Crystal & Symmetry & System & measured & Theory & Remark & Result \\
\hline
LiTaO$_{2}$ & P6$_{3}$/mmc, no. 194 & holes & - & r²SCAN + spin-orbit coupling & - & highest power factor over relaxation time (300 K) 3.9 ×10¹⁰ W/(m K² s); highest power factor over relaxation time (600 K) 13 ×10¹⁰ W/(m K² s); highest power factor over relaxation time (900 K) 30 ×10¹⁰ W/(m K² s) \\
orthorhombic PrMnO$_{3}$ & - & - & - & DFT-r2SCAN & - & mean spins with what they induce (Mn) 3.99 μB \\
Ti4Ge3Si & P21/m & - & - & DFT-r2SCAN & - & plasma energy 2.0 eV; root mean square Fermi speed 0.35 ×10⁶ m/s; states of both spins at Fermi level 0.20 per eV per atom; electron phonon coupling lambda 0.11; transport electron phonon coupling 0.12; phonon energy below which half of the transport coupling lies 26 meV \\
NaRuO$_{2}$ & C2/m, no. 12 & - & NaRuO2 (R-3m): volume = 10.84 Å³/atom (diffraction) & DFT-r2SCAN & - & volume 10.8 Å³ per atom \\
BaGaNbO$_{5}$ & C2/c, no. 15 & - & - & DFT-r2SCAN & - & mean electron mass 1.30 electron masses \\
HfIrSi & Pnma & - & Debye temperature = 325 K (polycrystal, calorimetric, T³ term of the normal-state heat capacity below 5 K) & DFT-PBEsol & - & elastic Debye temperature 389.3 K \\
boron suboxide (01$\bar{1}$2) with a dinickel silicide (001) overlayer & - & - & - & r²SCAN+rVV10 & - & shortest distance across 1.89 Å; interface dipole 0.130 eV \\
monolayer WSSe stacked on monolayer Mo$_{0.75}$W$_{0.25}$Te$_{2}$ & - & - & - & r²SCAN+rVV10 with HSE06 band edges & this method failed a lab check: barrier for holes & hole barrier from the lower sheet into the upper 0.215 eV \\
Al$_{2}$SnO$_{4}$ & Ama2, no. 40 & - & - & DFT-HSE06 & - & computed band gap 4.68 eV \\
UMoO5 & Pcca & - & - & r²SCAN+U & - & vibrational free energy (50 K) 63 meV/atom; vibrational free energy (100 K) 62 meV/atom; vibrational free energy (200 K) 52 meV/atom; vibrational free energy (298 K) 33 meV/atom; vibrational free energy (600 K) -59 meV/atom; vibrational free energy (1000 K) -236 meV/atom \\
Ta3Nb4 & I4/mmm & -1.5% biaxial strain in the (110) plane & - & DFT-r2SCAN & - & lowest optical phonon at the zone centre (negative if imaginary) 33.79 cm⁻¹ \\
Na$_{2}$BiIO$_{6}$ & P2$_{1}$/c, no. 14 & - & - & DFT-HSE06 & - & computed band gap 2.83 eV \\